First-principles data

Cs2ReH9 (P-62m) was studied in hybrid DFT (HSE06), where its theoretical VBM–CBM gap equals 5.9 eV.
The (1 0 1) face of Ti3Zn2Ga (P4/mmm) (film 8.1 angstroms in thickness) was studied in DFT (LDA), where its density of states N(E) averaged over approximately EF ± 0.2 eV equals 1.413 states/eV per atom.
As_S in argyrodite Ag7PS6 (4a (0.23, 0.23, 0.23), allowed μi giving the lowest defect ΔHf) was studied in r²SCAN with HSE06 band edges, where its defect formation energy at the valence band maximum (q = -1) equals 2.03 eV.
Within vdW-DF, FeN4 (P-1) (-3% isotropic strain within the (001) plane) is found to have a magnetic moment of 0.0 μB per atom.
Interstitial Ni in amorphous In2O3 (mean over sites) was studied in hybrid DFT (HSE06) (remark: this method missed its lab check; a learned potential made the glass; only 1 of 6 sites gave a value), where its +3 → +4 charge transition level above the valence band top, atoms fixed in the relaxed structure of charge state +3 equals -0.75 eV, its vertical defect level below Ec, charge state +3 to +4 equals 2.94 eV, its 0 → +1 charge transition level above the valence band top, atoms fixed in the relaxed structure of charge state 0 equals 1.86 eV and its vertical defect level below Ec, charge state 0 to +1 equals 0.35 eV.
Within r²SCAN with HSE06 band edges, V_Tm in Tm6UO12 (R-3) is found to have a FWHM at room temperature of the luminescence from electron capture by a centre of charge -2 of 0.60 eV.
Experiment gives Fe3GeTe2 (P63/mmc) a saturation moment per atom of 0.7391 μB (2 K, vibrating-sample magnetometry). Fe3GeTe2 (P63/mmc) was studied in r²SCAN+SOC, where its spin part of the magnetisation equals 0.70 T.
Cs3Co2F9 (C2/c) was studied in r²SCAN+U, where its distance to the convex hull equals 10 meV per atom and its density equals 4.52 g/cm³.
Rh4AsP (R-3m) was studied in DFT (r2SCAN), where its dNN(Rh–P) equals 2.36 Å and its dNN(Rh–As) equals 2.45 Å.
Within DFT (r2SCAN), HfNbIr2 (P4/mmm) is found to have an optical dielectric constant (real part, 633 nm) of 10 and an ε2 at 633 nm of 21.
Sc6P3TeSe2 (C2/m) was studied in PET-MAD-S 1.6 (machine-learned potential), where its ΔEf equals -1.7 eV per atom.
Electron carriers in Cs2SnAs2 (Ibam) was studied in r²SCAN+SOC, where its (S²σ/τ)_max at room temperature equals 27 ×10¹⁰ W/(m K² s), its (S²σ/τ)_max at T = 600 K equals 47 ×10¹⁰ W/(m K² s) and its (S²σ/τ)_max at T = 900 K equals 57 ×10¹⁰ W/(m K² s).
Within r²SCAN with hybrid band edges, amorphous AlGaO3 on 4H-SiC (remark: a learned potential made the glass) is found to have a valence-edge offset (barrier for holes from 4H-SiC into AlGaO3) of 2.776 eV.
Experiment gives MoSe2 (P63/mmc) a refractive index of 4.22. Experiment gives MoSe2 (layered, uniaxial, P63/mmc) a refractive index of 4.21 (at 1550 nm, in the basal plane, spectroscopic ellipsometry). Within DFT (r2SCAN), MoSe2 (P-6m2) is found to have a refractive index for light polarized perpendicular to the c axis of 3.931 and a refractive index for light polarized along the c axis of 2.409.
Within r²SCAN+rVV10, CsRb2VSe4 (I-42m) is found to have a hole eff. mass (ab plane) of 1.5 m_0 and an effective mass of holes in the c direction of 1.5 m_0.
Within r²SCAN with HSE06 band edges, V_Cd in Cu2CdGeSe3S (Cm) (at the allowed chemical potentials that minimize its formation energy) is found to have a defect formation energy at the valence band maximum (q = 0) of 1.91 eV, a defect formation energy at the valence band maximum (q = -1) of 1.95 eV and a defect formation energy at the valence band maximum (q = -2) of 2.12 eV.
Within hybrid DFT (HSE06), AuGe4 (Ccce) (+1.2% isotropic strain within the (010) plane) is found to have a V/N of 19 A^3/atom.
Within SevenNet-l3i5 (machine-learned potential), NbMo2 (Cmcm) is found to have a frequency of the lowest Γ-point optical mode (negative values denote imaginary frequencies) of 118.4 cm-1.
Within DFT (r2SCAN), Fe6AlGe (P4/mmm) is found to have an incompressibility of 159 GPa.
Within PBEsol+DMFT, Ba3NiRu2Ir3As6 (F222) is found to have a largest long-lived d-shell local moment in the paramagnetic state of 0.144 μB, a maximum instantaneous local moment of a d shell of 1.465 μB and a quasiparticle mass renormalisation of 1.087.
BaPd5Si2 (Immm) was studied in DFT (r2SCAN), where its interband part of Im ε(ω) at a photon energy of 0.5 eV equals 49, its interband part of Im ε(ω) at a photon energy of 0.75 eV equals 36, its interband part of Im ε(ω) at a photon energy of 1 eV equals 29, its interband part of Im ε(ω) at a photon energy of 1.25 eV equals 21, its interband part of Im ε(ω) at a photon energy of 1.5 eV equals 19 and its interband part of Im ε(ω) at a photon energy of 2 eV equals 16.
Holes in AgCu2PS4 (Pmn21) was studied in HSE06+SOC, where its maximum power factor divided by relaxation time at room temperature with a Seebeck coefficient magnitude of at least 100 μV/K equals 3.7 ×10¹⁰ W/(m K² s).
Within hybrid DFT (HSE06), PbMgI4 (P2/m) is found to have a theoretical VBM–CBM gap of 3.3 eV.
Ge2SiN4 (I-42d) (+2% strain along [001], no Poisson relaxation) was studied in G0W0+BSE, where its reflectivity at 589 nm equals 14.71 % and its n(589 nm) equals 2.245.